Computed values

## F8Na2PtRb in P2/m
hybrid DFT (HSE06) results
highest F on-site moment magnitude within atom-centered spheres: 0.48 μB

## CoMgMn3O8 in R-3m
hybrid DFT (HSE06) results
highest Mn on-site moment magnitude within atom-centered spheres: 2.70 μB
highest Co on-site moment magnitude within atom-centered spheres: 2.64 μB

## CdCl6MnPb in P-31c
hybrid DFT (HSE06) results
highest Mn on-site moment magnitude within atom-centered spheres: 4.50 μB

## Br3KNi in P63/mmc
hybrid DFT (HSE06) results
highest Ni on-site moment magnitude within atom-centered spheres: 1.63 μB

## YCrF7 in P21/c
hybrid DFT (HSE06) results
highest Cr on-site moment magnitude within atom-centered spheres: 1.63 μB

## AsF6NiRb in P3
hybrid DFT (HSE06) results
highest Ni on-site moment magnitude within atom-centered spheres: 1.73 μB

## CuZnAs2O7 in P21/c
hybrid DFT (HSE06) results
highest Cu on-site moment magnitude within atom-centered spheres: 0.78 μB

## As2MgMnO7 in P21/c
hybrid DFT (HSE06) results
highest Mn on-site moment magnitude within atom-centered spheres: 4.22 μB

## B7FFe3O13 in R3c
hybrid DFT (HSE06) results
highest Fe on-site moment magnitude within atom-centered spheres: 3.48 μB

## FeO4Ta in Pbcn
hybrid DFT (HSE06) results
highest Fe on-site moment magnitude within atom-centered spheres: 4.07 μB
lab value: FeO4Ta (P42/mnm): ordered moment 2.96 μB (for Fe, 77 K)

## Cr2O6Sr3 in I4/mmm
hybrid DFT (HSE06) results
highest Cr on-site moment magnitude within atom-centered spheres: 2.33 μB

## LiWSb2O8 in Cmmm
hybrid DFT (HSE06) results
highest W on-site moment magnitude within atom-centered spheres: 0.41 μB

## C18H24CuN6O10 in P-1
hybrid DFT (HSE06) results
highest Cu on-site moment magnitude within atom-centered spheres: 0.77 μB

## AgO3Se in C2/m
hybrid DFT (HSE06) results
highest Ag on-site moment magnitude within atom-centered spheres: 0.47 μB
highest O on-site moment magnitude within atom-centered spheres: 0.17 μB

## C8H11Cl3CuN4O3 in P-1
hybrid DFT (HSE06) results
highest Cu on-site moment magnitude within atom-centered spheres: 0.68 μB

## F6Tl2VZn in Fm-3m
hybrid DFT (HSE06) results
highest V on-site moment magnitude within atom-centered spheres: 2.30 μB

## Ag2AuF6 in P21/c
hybrid DFT (HSE06) results
highest Ag on-site moment magnitude within atom-centered spheres: 0.32 μB
highest F on-site moment magnitude within atom-centered spheres: 0.15 μB

## CsWBr6 in R3m
hybrid DFT (HSE06) results
highest W on-site moment magnitude within atom-centered spheres: 0.68 μB

## BCrO4Sn in Pnma
hybrid DFT (HSE06) results
highest Cr on-site moment magnitude within atom-centered spheres: 2.42 μB

## orthorhombic perovskite F3KMn in Pnma
hybrid DFT (HSE06) results
highest Mn on-site moment magnitude within atom-centered spheres: 4.25 μB
lab value: ordered moment 4.8 μB (for Mn, give or take 0.2, at 10 K, by neutron diffraction, on a powder)

## I6Ni2Rh in C2/m
hybrid DFT (HSE06) results
highest Ni on-site moment magnitude within atom-centered spheres: 1.55 μB
highest Rh on-site moment magnitude within atom-centered spheres: 0.68 μB
highest I on-site moment magnitude within atom-centered spheres: 0.14 μB

## bonattite (CuSO4·3H2O)
hybrid DFT (HSE06) results
highest Cu on-site moment magnitude within atom-centered spheres: 0.80 μB

## Cl6H2Rh in C2/c
hybrid DFT (HSE06) results
highest Rh on-site moment magnitude within atom-centered spheres: 0.52 μB
highest Cl on-site moment magnitude within atom-centered spheres: 0.13 μB

## CdCl2-type Cl2Ni in R-3m
hybrid DFT (HSE06) results
highest Ni on-site moment magnitude within atom-centered spheres: 1.68 μB
highest Cl on-site moment magnitude within atom-centered spheres: 0.14 μB
lab value: ordered moment 2.11 μB (for Ni)

## Al2Ca4Mn2O11 in Fmmm
hybrid DFT (HSE06) results
highest Mn on-site moment magnitude within atom-centered spheres: 2.46 μB

## Co3CrLi3O8 in C2/m
hybrid DFT (HSE06) results
highest Cr on-site moment magnitude within atom-centered spheres: 1.72 μB

## LaMoO6U in P-31c
hybrid DFT (HSE06) results
highest Mo on-site moment magnitude within atom-centered spheres: 1.60 μB

## Na6AuBr8 in I4/mmm
hybrid DFT (HSE06) results
highest Au on-site moment magnitude within atom-centered spheres: 0.41 μB
highest Br on-site moment magnitude within atom-centered spheres: 0.11 μB

## Rb2UBr4Cl2 in C2/m
hybrid DFT (HSE06) results
highest U on-site moment magnitude within atom-centered spheres: 1.87 μB

## CeCl8Na2Ti in P2/m
hybrid DFT (HSE06) results
highest Ce on-site moment magnitude within atom-centered spheres: 0.98 μB
highest Ti on-site moment magnitude within atom-centered spheres: 0.82 μB

## CrIrO4 in P2/c
hybrid DFT (HSE06) results
highest Cr on-site moment magnitude within atom-centered spheres: 2.29 μB
highest Ir on-site moment magnitude within atom-centered spheres: 0.67 μB
highest O on-site moment magnitude within atom-centered spheres: 0.21 μB

## Sr4CrRe2O12 in R-3m
hybrid DFT (HSE06) results
highest Cr on-site moment magnitude within atom-centered spheres: 2.36 μB
highest Re on-site moment magnitude within atom-centered spheres: 0.21 μB